First-principles data

monoclinic Ag1 Ga1 S3 Zn1 (Cm, No. 8)
functional: DFT-r2SCAN
46 component of the elastic stiffness tensor in Voigt notation: -8.3 GPa

β-Si3N4 (P63/m), C on Si's site next to Ti on Si's site
functional: DFT-HSE06
remark: shallow levels aren't counted
highest stable q: 1 e

chalcopyrite ZnGeAs$_2$
functional: DFT-r2SCAN
largest eigenvalue of κ$_{lat}$ (r2SCAN, phonon BTE, T = 300 K): 20.07 W/m-K

PrNdW2N6 (Pc), (112) surface
functional: DFT-r2SCAN
remark: may be polar
surface energy γ: 1.64 J/m2

tetragonal F10 Ir1 Rb4 (I4/m, No. 87)
functional: DFT-HSE06
calculated energy gap: 0.00 eV

orthorhombic Ag1 Ga1 O6 Se2 (Pnma, No. 62)
functional: DFT-r2SCAN
occupation n_4d per Ag atom: 9.9
barycentre of the filled part of the Ag 4d band referenced to the valence band edge E$_v$: -0.89 eV
occupation n_4s per Ga atom: 0.5
barycentre of the filled part of the Ga 4s band referenced to the valence band edge E$_v$: -7.39 eV
occupation n_4p per Ga atom: 0.8
barycentre of the filled part of the Ga 4p band referenced to the valence band edge E$_v$: -5.24 eV

Ba2IrN2 (I4/mmm)
functional: DFT-r2SCAN
formation energy: -0.65 eV/atom

cubic Ti (Fm-3m, No. 225)
functional: DFT-PBEsol
near-Fermi-level density of states (DOS, window half-width ≈ 0.4 eV): 1.632 states/eV per atom

trigonal Al1 As1 In2 N2 (P3m1, No. 156), +1% biaxial strain parallel to (0001)
functional: GAM
cell volume per atom: 18.8 Å³/atom

hexagonal Ba1 Si2 (P6/mmm, No. 191)
functional: DFT-PBEsol
remark: without LO-TO splitting
highest-frequency Γ mode without LO–TO splitting: 439 1/cm
measured: Ba1 Si2 (orthorhombic, Pnma): highest zone-centre phonon = 486 cm⁻¹ (film, Raman microscopy)

orthorhombic Cu1 Rh1 S4 Sn1 (Imma, No. 74), (011)-oriented surface, terminated by a half layer of Sn, with Cu beneath, from the bulk band edges
functional: DFT-HSE06
surface ionisation energy: 5.63 eV

monoclinic Pt1 S8 Ti1 Zr2 (P2/m, No. 10), uniaxial strain ε = +2.4% along [010]
functional: DFT (LDA)
calculated energy gap: 0.20 eV

triclinic Ag5 Li2 Mg2 (P-1, No. 2), (1-12)-oriented surface
functional: DFT-r2SCAN
work function Φ: 3.98 eV

silicon(110) with a calcium bromide (110) overlayer, lattice match 2
functional: r²SCAN+rVV10
interface separation energy: 0.493 J/m2
minimum interfacial distance: 2.37 Å
interface dipole Δ: 0.324 eV

rhombohedral Ba1 C4 Fe3 O12 (R3, No. 146)
functional: r²SCAN+U
asymptotic Curie temperature: -7.7 K

trigonal C6 Nb1 Si3 Ti2 (P3m1, No. 156), V$_\text{Nb}^{0}$, 48 atoms per supercell
functional: HSE12s
near-Fermi-level density of states (DOS, window half-width ≈ 0.4 eV): 0.106 states/eV per atom

cubic F6 K2 Li1 V1 (Fm-3m, No. 225)
functional: r²SCAN+U
E$_{hull}$: 0.0 meV/atom
D$_{calc}$: 3.26 g/cm3

trigonal Au1 Ba6 Pt2 (P-31m, No. 162)
functional: r²SCAN+rVV10
unscreened intraband plasma energy: 2.69 eV
smallest principal value of unscreened ħω_p: 2.57 eV
energy of the lowest plasmon mode: 5.68 eV
−Re(ε)/Im(ε) at a wavelength of 633 nm: 0.64
solar absorptance of an opaque sample: 49 %
visible transmittance T$_{vis}$ at a film thickness of 10 nm: 54 %

RhIn$_{0.25}$Mn$_{0.75}$ (Pm-3m, No. 221), chemically disordered alloy
functional: DFT-r2SCAN
cell volume per atom: 14.6 Å³/atom

Li2InGaSe4 (I-4), Si substituting for Ga, 1 in 5
functional: DFT-HSE06
calculated largest energy gap near the Fermi level: 2.740 eV
calculated electronic gap between occupied and empty levels: 0.000 eV

orthorhombic Al2 Ca1 N4 Si1 (Pmn2$_1$, No. 31), T = 600 K
functional: DFT-r2SCAN
median mean free path Λ of thermal energy carriers: 61 nm
thermal-conductivity-weighted median phonon group velocity: 5.0 km/s
median phonon lifetime (heat-carrying modes): 9.7 ps

rhombohedral Se1 Te2 (R3m, No. 160), -2.4% biaxial strain parallel to (0001)
functional: PET-OMAD-S+D3(BJ) (machine-learned potential)
Tr(κ$_L$)/3 at room temperature: 1.917 W/m-K
in-plane (⊥ c) lattice thermal conductivity at room temperature: 2.051 W/m-K
phonon thermal conductivity along the c-axis at room temperature: 1.648 W/m-K
isotopically pure lattice thermal conductivity κ$_{pure}$ at room temperature, averaged over x, y and z: 1.936 W/m-K

orthorhombic K$_2$Nd(NO$_3$)$_5$·2H$_2$O (Fdd2, No. 43)
functional: DFT-r2SCAN
modulus of rigidity (G): 10.0 GPa
Young's modulus: 26.1 GPa
Poisson's ratio σ: 0.31
D$_{calc}$: 2.59 g/cm3
bulk modulus B: 22.9 GPa
universal elastic anisotropy index: 0.28

monoclinic Ba1 Mo2 O12 P2 (P2$_1$/c, No. 14)
functional: DFT-HSE06
electronic dielectric constant: 3.20
refractive index n: 1.79
birefringence: 0.114
sub-bandgap reflectance: 0.080
optical polarizability: 23.2 Å³ per formula unit

orthorhombic Ga1 Ge2 Y2 (Immm, No. 71)
functional: DFT-r2SCAN
electrical resistivity of a square nanowire 8 nm wide at room temperature (r2SCAN, with any SOC correction): 30.1 μΩ cm
Drude momentum relaxation time of electrons at room temperature in r2SCAN, with any spin-orbit coupling correction included: 7.5 fs
ρ$_{ph}$(77 K) from Ziman's formula (r2SCAN, with any SOC correction): 5.94 μΩ cm
r2SCAN plasma energy including any spin-orbit correction: 4.42 eV
d ln ρ$_e$-ph/dT at room temperature (r2SCAN, SOC-corrected where applicable): 0.354 % per K
maximum-to-minimum directional resistivity ratio: 2.85

monoclinic Ag1 As1 Sn1 Te3 (P2$_1$/m, No. 11)
functional: r²SCAN+rVV10
mean atoms-in-molecules (AIM) basin volume for Ag: 20.0 Å3
mean atoms-in-molecules (AIM) basin volume for Sn: 25.8 Å3
mean atoms-in-molecules (AIM) basin volume for As: 21.5 Å3
mean atoms-in-molecules (AIM) basin volume for Te: 34.1 Å3

tetragonal Al1 B2 In1 N4 (I-42m, No. 121)
functional: rSCAN
calculated minimum direct band gap: 3.300 eV

rhombohedral In1 S1 (R-3m, No. 166), n-type carriers
functional: r²SCAN + spin-orbit coupling
maximum S²σ/τ at room temperature: 1.7 ×10¹⁰ W/(m K² s)
maximum S²σ/τ at 600 K: 5.2 ×10¹⁰ W/(m K² s)
maximum S²σ/τ at 900 K: 16 ×10¹⁰ W/(m K² s)

orthorhombic P2 S7 Zr1 (Fddd, No. 70), phosphorus–sulfur anti-site defect pair, charge: 0
functional: r²SCAN+rVV10
formation energy of a close antisite pair: 3.46 eV

monoclinic Co4 Fe3 Pd1 (Pm, No. 6)
functional: EAM (force field)
cell volume per atom: 11.7 Å³/atom

tetragonal YC2 (I4/mmm)
functional: DFT-r2SCAN
root mean square atomic displacement (Y, ∥ c, 298 K): 0.077 Å
u$_{rms}$ of Y perpendicular to c at 298 K: 0.084 Å
root mean square atomic displacement (C, ∥ c, 298 K): 0.079 Å
u$_{rms}$ of C perpendicular to c at 298 K: 0.089 Å

zinc blende AlP
functional: DFT-r2SCAN
mean static relative permittivity ε$_s$: 9.5
mean polar phonon frequency: 62 meV
mean energy of the phonon modes ⟨E$_{ph}$⟩: 38 meV
measured: static permittivity = 9.8 (zincblende, 298 K)